LDA gives beta-LiAl (No. 227) (pressure: 5 GPa) a density of states within about 0.2 eV of the Fermi level of 0.158 states/eV per atom and a mean Fermi velocity of 5.293 10⁵ m/s.
PBEsol predicts that Al₃PSb₂ (No. 44) has a volume of 26.0 Å³ per atom.
As measured, WSi2 (I4/mmm) has a volume of 13.48 Å³/atom (diffraction). r2SCAN gives WSi₂ (No. 194) (spin polarisation off) a volume of 13.0 Å³ per atom.
r2SCAN+rVV10 predicts that Mn₃Ni₅Be₈ (No. 139) has a density of 5.86 g/cm³, an energy above competing phases of 43 meV/atom, a cohesive energy of 4.44 eV/atom and a states at Fermi level of 0.50 per eV per atom.
r2SCAN+U predicts that YMn7O12 (Im-3) has a computed band gap of 0.00 eV.
Measurements on NaYS2 (R-3m) at ambient pressure find a = 3.968, c = 19.89 Å (powder, diffraction). PBEsol predicts that NaYS₂ (No. 166) (pressure: 2 GPa) has a lattice constant a of 3.897 Å, a lattice constant c of 19.37 Å, a density of 3.442 g/cm³, a mean distance to the nearest neighbour of 2.737 Å, a shortest distance from Y to its first shell of neighbours of 2.704 Å and a longest distance from Y to its first shell of neighbours of 2.704 Å.
r2SCAN gives Pr2NiPtO6 (P21/c) (remark: 4f moments left out) a largest atomic moment of 1.58 μB, a magnetisation of 0.00 T and a lead of parallel spins over the best other order of -4 meV per magnetic atom.
r2SCAN predicts that AgSn (No. 164) (cell parameters taken from AgAl) (remark: without LO-TO splitting) has a highest zone-center phonon frequency of 256 cm⁻¹.
Experimentally, bulk ThRhSi3 (tI10, I4mm) has a band gap of 0 eV (a metal, no gap). PBEsol predicts that the (100) facet of ThRhSi₃ (No. 107) (8.5 Å thick) has a computed band gap of 0.00 eV.
PBEsol gives Ti₂HfC₂N (No. 107) (cell parameters taken from Ti₂VC₂N) a resistivity from phonons at 300 K (in the basal plane) of 12.17 μΩ cm, a resistivity from phonons at 300 K (along c) of 11.70 μΩ cm, an electron-phonon coupling constant λ of 0.370 and an electrons' mean free path at 300 K of 10.83 nm.
r2SCAN+rVV10 gives Cu3Te2Se (Pmmn) a volume of 21.2 Å³ per atom.
PBEsol gives KInSe2 (I4/mcm) a lowest optical phonon at the zone centre (negative if imaginary) of 62.64 cm⁻¹, a mean electronic relative permittivity of 6.139, a mean lattice thermal conductivity at 300 K of 1.775 W/(m K), a lattice thermal conductivity across the c axis at 300 K of 0.915 W/(m K), a lattice thermal conductivity along the c axis at 300 K of 3.497 W/(m K) and a mean lattice thermal conductivity at 300 K with a single isotope of each element of 1.791 W/(m K).
r2SCAN gives K₂MgV₂O₇ (No. 136) a density of 2.64 g/cm³, an energy above competing phases of -3 meV/atom and a cohesive energy of 5.36 eV/atom.
In the lab, VO2 (P21/c) shows a density of 4.68 g/cm³. r2SCAN+U gives monoclinic VO₂ (No. 14) a density of 4.65 g/cm³ and an energy above competing phases of -9 meV/atom.
As measured, LuBr3 (R-3) has a density of 5.17 g/cm³ (given as specific gravity). HSE06+D3 predicts that LuBr₃ (No. 194) has a computed least direct gap of 3.73 eV, a density of 4.88 g/cm³ and an energy above competing phases of 112 meV/atom.
As measured, unstrained SnS2 (P-3m1) has a band gap of 2.34 eV (indirect absorption edge at 5-300 K). PBE0@PBE predicts that 2H-SnS₂ (No. 164) (ε_biax = +1% in the (0001) plane) has a computed band gap of 2.61 eV.
r2SCANh gives Na3LiSn2O6 (C2/m) a volume of 11.4 Å³ per atom.
GFN1-xTB (tight binding) gives SnGeSi4 (I-4m2) a lowest optical phonon at the zone centre (negative if imaginary) of 56.05 cm⁻¹.
As measured, LiOH·H2O (C2/m) has a density of 1.51 g/cm³ (monoclinic). r2SCAN+D4 gives LiOH·H2O (C2/m) a density of 1.57 g/cm³ and an energy above competing phases of -20 meV/atom.
r2SCAN gives Y₃Mn₂Co₁₃ (No. 65) a volume of 14.3 Å³ per atom.
r2SCAN predicts that Gd₂Y₃P₄ (No. 12) has an energy above competing phases of 11 meV/atom, a cohesive energy of 5.41 eV/atom and a states at Fermi level of 0.25 per eV per atom.
Experiment gives Cu (Fm-3m) a resistivity of 1.7 μΩ cm (fcc, 298 K). PBEsol gives Cu (Fm-3m) a resistivity at 300 K of 1.7 μΩ cm.
r2SCAN+rVV10 predicts that LiSnI₃ (No. 44) has a volume of 35.6 Å³ per atom.
EAM (force field) predicts that B2 MgAg (Pm-3m) (+4.5% biaxial strain in the (001) plane, other dimensions held) (remark: without LO-TO splitting) has a highest zone-center phonon frequency of 198 cm⁻¹.
In the lab, SiC (F-43m) at ambient pressure shows a volume of 10.35 Å³/atom (diffraction). r2SCAN gives zincblende SiC (pressure: 15 GPa) a volume of 9.8 Å³ per atom.
r2SCAN predicts that AuBiAs₆P₈ (No. 62) has a formation energy of -0.03 eV per atom.
Experiment gives Sr2TiO4 (I4/mmm) a thermal conductivity of 2.9 W/(m K) (film, 200 nm, along c, 295 K, time-domain thermoreflectance). PET-MAD-S 1.6 (machine-learned potential) predicts that layered perovskite Sr₂TiO₄ has a mean lattice thermal conductivity at 300 K of 5.904 W/(m K), a lattice thermal conductivity across the c axis at 300 K of 6.745 W/(m K), a lattice thermal conductivity along the c axis at 300 K of 4.223 W/(m K) and a mean lattice thermal conductivity at 300 K with a single isotope of each element of 5.923 W/(m K).
r2SCAN+U predicts that Cs₂CrF₅ (No. 123) has a formation energy of -3.12 eV per atom.
r2SCAN+U predicts that K2Mn3F6 (C2/m) has a computed band gap of 1.30 eV.
HSE06 gives Sr₂CrWO₆ double perovskite (No. 87) a computed band gap of 0.00 eV.
r2SCAN+U gives NiO (No. 194) a magnetisation of 0.00 T and a lead of parallel spins over the best other order of -104 meV per magnetic atom.
r2SCAN gives TaWC₂ (No. 160) a formation energy of -0.34 eV per atom.